Simulation summary

BeO₄Rb₂Si (space group Fddd, No. 70) by DFT (r2SCAN) → electron band mass 0.45 m₀
B₄CeCr₃O₁₂ (space group R32, No. 155) by r2SCAN+U → electron band mass 3.80 m₀
K₆OSe₂ (space group P-3m1, No. 164) by mTASK → electron band mass 0.53 m₀
Bi2O2Se (space group I4/mmm), -2.4% uniaxial strain along [100] by DFT (PBEsol) → electron band mass 0.16 m₀; vs expt.: unstrained Bi2O2Se (I4/mmm): electron mass 0.37 m_e (along c)
BrH₄Sb (space group P4/nmm, No. 129) by HSE06+D3 → electron band mass 0.47 m₀
ZnTlInSnP4 (space group I-4) by PBEsol+D3(BJ) → electron band mass 0.04 m₀
K₂PtSeTe (space group Imm2, No. 44) by r2SCAN+rVV10 → electron band mass 0.48 m₀
Se₂Si (space group P-3m1, No. 164), biaxially strained by +0.75% in the (0001) plane by r2SCAN+rVV10 → electron band mass 0.32 m₀
Cl₂F₄ReTl₂ (space group C2/m, No. 12) by r2SCAN+rVV10 → electron band mass 8.30 m₀
TlCu2MoCl8 (space group P-1) by r2SCAN+U+rVV10 → electron band mass 13.00 m₀
Ba₂FeO₆Sb (space group Fm-3m, No. 225) by r2SCAN+U → electron band mass 1.40 m₀
magnesium zinc selenide (Mg₄ZnSe₅) (space group R-3m, No. 166) by BEEF-vdW → electron band mass 0.29 m₀
Ag₂Au₂Br₃Cl₅ (space group P1, No. 1) by r2SCAN+D3(BJ) → electron band mass 1.01 m₀
magnesium bismuth oxide (Mg₄Bi₆O₁₃) (space group Amm2, No. 38) by MS-PBEl → electron band mass 0.54 m₀
NaSn4(PO4)3 (space group R3c) by DFT (r2SCAN) → electron band mass 2.30 m₀
strontium aluminum vanadium oxide (Sr₂AlV₁₁O₂₂) (space group Amm2, No. 38) by r2SCAN+U → electron band mass 10.00 m₀
Mg2SnSiN4 (space group Pm), 2 + 2 superlattice by DFT (r2SCAN) → electron band mass 0.26 m₀
C2HgN2 (space group I-42d), +4.5% shear strain between [110] and [001] by r2SCAN+D3(BJ) → electron band mass 1.22 m₀
AsBa₄Br₂P (space group P2/m, No. 10) by r2SCAN+rVV10 → electron band mass 0.47 m₀
K3Na(SO4)2 (space group P-3m1) by DFT (r2SCAN) → electron band mass 0.52 m₀
B₂GeNiO₆ (space group R-3, No. 148) by r2SCAN+U → electron band mass 6.80 m₀
strontium iridium hydride (Sr₂IrH₅) (space group I4mm, No. 107) by mBEEF → electron band mass 0.85 m₀
AsFLi₄ (space group Cmc2₁, No. 36) by DFT (r2SCAN) → electron band mass 0.54 m₀
SrPdS2 (space group Cmcm) by DFT (r2SCAN) → electron band mass 0.79 m₀
AlIn₅P₅Sb (space group Pmm2, No. 25), uniaxial strain ∥ [100]: -1% by DFT (PBEsol) (remark: doubtful: the gap is so narrow that the bands may be inverted) → electron band mass 0.05 m₀
pyrochlore O₇Sc₂Si₂, shear strain of +6.75% between the [001] and [110] directions by DFT (r2SCAN) → electron band mass 2.23 m₀
BaLuIO6 (space group P312) by DFT (r2SCAN) → electron band mass 0.62 m₀
CHf₂N₄ (space group P-3m1, No. 164), +3% biaxial strain parallel to (0001), zero out-of-plane strain by DFT (r2SCAN) → electron band mass 0.87 m₀
Be₃S₃Se₂Zn₂ (space group R3m, No. 160) by hybrid DFT (HSE06) → electron band mass 0.38 m₀
KO₈Se₂Tb (space group P-3, No. 147) by DFT (r2SCAN) → electron band mass 0.61 m₀
strontium lead tin oxide (SrPbSnO₄) (space group Cmcm, No. 63) by vdW-DF2 → electron band mass 0.42 m₀
BiCuTe2 (space group Pnma) by r2SCAN+rVV10 → electron band mass 0.34 m₀